Simulation summary

MACE-MPA-0 (machine-learned potential) gives tantalum molybdenum silicide (Ta3MoSi2) [Fmm2] an average volume per atom of 16 Å³ per atom.

PET-OMat-S+D3(BJ) (machine-learned potential) predicts that Au2N2C2SO [Pm] (biaxially strained by +3% in the (001) plane) has an average volume per atom of 18 Å³ per atom.

r²SCAN+D4 predicts that Si5Se6 [R-3m] has an average volume per atom of 21 Å³ per atom.

r²SCAN+rVV10 predicts that C13H15O4P [P21] has an average volume per atom of 9 Å³ per atom.

r2SCAN predicts that strontium scandium zirconium oxide (Sr2ScZrO6) [P21/c] has an average volume per atom of 14 Å³ per atom.

PET-MAD-S 1.6 (machine-learned potential) gives lutetium indium vanadium oxide (LuInV2O8) [I-4m2] an average volume per atom of 12 Å³ per atom.

AM05 gives copper cadmium aluminum selenide (CuCdAlSe3) [Cm] an average volume per atom of 24 Å³ per atom.

HISS gives Co2Al2GaSi [Imma] an average volume per atom of 13 Å³ per atom.

When unstrained TiPdGe (P-62m) is measured, the volume is 15.52 Å³/atom (293 K, diffraction). PBEsol gives titanium palladium germanide (TiPdGe) [P-62m] (ε_[0001] = +2.4%, uniaxial) an average volume per atom of 15 Å³ per atom.

r2SCAN predicts that Be5O4F2 [Amm2] has an average volume per atom of 8 Å³ per atom.

r²SCAN+rVV10 predicts that Cs3Tl2I2Br5 [I4/mmm] has an average volume per atom of 41 Å³ per atom.

r2SCAN gives Ag4TeSe5 [I4/m] an average volume per atom of 22 Å³ per atom.

r²SCAN+rVV10 predicts that barium magnesium selenide (BaMgSe2) [Cmcm] has an average volume per atom of 29 Å³ per atom.

r²SCAN+rVV10 predicts that neodymium indium niobium oxide (Nd2InNbO7) [Imma] has an average volume per atom of 14 Å³ per atom.

r²SCAN+U gives Cu2CoSiO5 [C2/m] an average volume per atom of 12 Å³ per atom.

optB86b-vdW gives platinum selenide (Pt3Se2) [R32] an average volume per atom of 19 Å³ per atom.

r²SCAN+U+rVV10 gives mercury cobalt chloride (HgCoCl4) [P-42c] an average volume per atom of 27 Å³ per atom.

When AgIn2 (I4/mcm) is measured, the volume is 22.17 Å³/atom (diffraction). PET-OMAD-S (machine-learned potential) gives intermetallic AgIn2 [P63/mmc] an average volume per atom of 22 Å³ per atom.

r²SCAN+U predicts that NiAlTeO6 [P42nm] has an average volume per atom of 10 Å³ per atom.

vdW-DF-cx predicts that intermetallic Ta3Zn [Pm-3n] has an average volume per atom of 17 Å³ per atom.

r²SCAN+SOC predicts that LaCu2HgSi [I4mm] has an average volume per atom of 19 Å³ per atom.

r2SCAN gives zirconium ruthenium cobalt carbide (ZrRuCo2C) [P4/mmm] an average volume per atom of 12 Å³ per atom.

r2SCAN gives LaPd4Al3 [C2/m] (+2% biaxial strain in the (0001) plane) an average volume per atom of 18 Å³ per atom.

SCAN gives RbMnTe2 [I-4m2] an average volume per atom of 35 Å³ per atom.

r2SCAN predicts that Ge4Te5 [P-3m1] has an average volume per atom of 29 Å³ per atom.

PBEsol gives intermetallic FeBi2 [I4/mcm] an average volume per atom of 22 Å³ per atom.

r2SCAN gives Ag2AlBS4 [I-4] an average volume per atom of 19 Å³ per atom.

r²SCAN+rVV10 predicts that BaCd4Al12TeSe8S12 [Fmm2] has an average volume per atom of 25 Å³ per atom.

PET-OMat-S+D3(BJ) (machine-learned potential) predicts that In5Al3P4Sb4 [R3m] (biaxially strained by +1.6% in the (0001) plane) has an average volume per atom of 28 Å³ per atom.

r²SCAN+rVV10 predicts that K5OBrCl2 [Immm] has an average volume per atom of 30 Å³ per atom.

PBEsol predicts that sodium rhodium selenide (NaRhSe2) [P-3m1] has an average volume per atom of 20 Å³ per atom.

As measured, ZnSe (F-43m) has a volume of 22.76 Å³/atom (diffraction). r2SCAN predicts that zinc selenide [R3m] has an average volume per atom of 23 Å³ per atom.